Mn7C3 (Pnma, 40 atoms per cell, diffraction) | measured | unit cell volume 378.9 Å³
Nd2CuO4 (Nd2CuO4 type, I4/mmm, Z = 2, X-ray diffraction) | measured | unit cell volume 189.4 Å³